First-principles data

Task: estimate the PET-OMat-S (machine-learned potential) result for F6 Ni1 Sr2 (P$\bar{3}$m1).
Answer: bulk modulus 78 GPa

Q: What does r2SCAN+rVV10 give for As2O3 (P21)?
A: The bulk modulus is 20 GPa.
In experiments on As2O3 (P21/c), the bulk modulus is 15.4 GPa (fitted together with its high-pressure forms, by compression).

Task: estimate the r²SCAN result for Cu2 S2 Tl1 (I4/mmm).
Answer: bulk modulus 47 GPa

Q: What does MACE-MPA-0 (machine-learned potential) give for Li2 Mg1 Rb2 Se4 Zn1 (C222)?
A: The bulk modulus is 22 GPa.

Task: estimate the r²SCAN result for ordered VW$_{1.5}$Mo$_{0.5}$ (C2/m).
Answer: bulk modulus 269 GPa

Q: What does PET-MAD-S 1.6 (machine-learned potential) give for MgV2B6 (P6/mmm)?
A: The bulk modulus is 179 GPa.

Q: What does r²SCAN give for Bi1 In2 P1 (I$\bar{4}$2d)?
A: The bulk modulus is 49 GPa.

Task: estimate the r²SCAN result for Bi1 N1 Pr2 (P4/nmm).
Answer: bulk modulus 64 GPa

Task: estimate the r2SCAN+rVV10 result for Ag2NiVSe4 (P-42m).
Answer: bulk modulus 29 GPa

Q: What does r²SCAN give for Fe1 Ga12 Tb4 (Im$\bar{3}$m)?
A: The bulk modulus is 84 GPa.

Task: estimate the r²SCAN result for Ce2N2Se (P-3m1).
Answer: bulk modulus 113 GPa

Q: What does r²SCAN give for Ag1 Au1 Hf1 Zn1 (F$\bar{4}$3m)?
A: The bulk modulus is 142 GPa.

Q: What does GGA-PBEsol give for Mn1 Zn3 Zr2 (R$\bar{3}$m)?
A: The bulk modulus is 118 GPa.

Task: estimate the rVV10 result for ScOI (C2/m).
Answer: bulk modulus 39 GPa

Q: What does GGA-PBEsol give for Al1 B3 Sn1 Ti3 (P$\bar{6}$m2)?
A: The bulk modulus is 149 GPa.

Q: What does optB86b-vdW give for CrAs (Pnma)?
A: The bulk modulus is 95 GPa.